ScNi2In (space group Fm-3m) was studied in r²SCAN, where its volume equals 15 Å³/atom. Within HSE, rhombohedral BiFeO3 (space group R3c) is found to have a volume of 13 Å³/atom. When BiFeO3 (R3c) is measured, the volume is 12.36 Å³/atom (296 K, diffraction).